First-principles data

r2SCAN gives BaSr$_2$CaS$_4$ (P2/m) a mean electronic relative permittivity of 4.402 and a long-wavelength refractive index (mean over directions) of 2.098.
r2SCAN+D3(BJ) gives CdMg5S5Se (P3m1) a mean electronic relative permittivity of 4.090, a long-wavelength refractive index (mean over directions) of 2.022 and a birefringence (extraordinary less ordinary index) of -0.003.
r2SCAN gives ZrRhAs (F$\bar{4}$3m) a mean electronic relative permittivity of 15.39, a long-wavelength refractive index (mean over directions) of 3.923 and a birefringence (extraordinary less ordinary index) of 0.000.
r2SCAN+D3(BJ) predicts that RbNaCdTe$_2$ (I$\bar{4}$m2) has a mean electronic relative permittivity of 5.433 and a long-wavelength refractive index (mean over directions) of 2.331.
PBEsol predicts that Rb2NaInF6 (I4/m) (+1.2% biaxial strain in the (110) plane) has a mean electronic relative permittivity of 2.178 and a long-wavelength refractive index (mean over directions) of 1.476.
AM05 gives BaCaW$_2$S$_8$ (I$\bar{4}$) (remark: doubtful) a mean electronic relative permittivity of 6.188 and a long-wavelength refractive index (mean over directions) of 2.487.
r2SCAN+D3(BJ)-ATM gives 15R-carborundum (P = 5 GPa) a mean electronic relative permittivity of 6.561, a long-wavelength refractive index (mean over directions) of 2.561 and a birefringence (extraordinary less ordinary index) of 0.044. In the lab, SiC (15-layer polytype, R3m) shows a size of the birefringence of 0.0474 (doped, at 584 nm, interference fringes in a prism). In the lab, SiC (15R, R3m) at ambient pressure shows an electronic permittivity of 6.52 (in the basal plane, 300 K) and a refractive index of 2.65 (in the basal plane).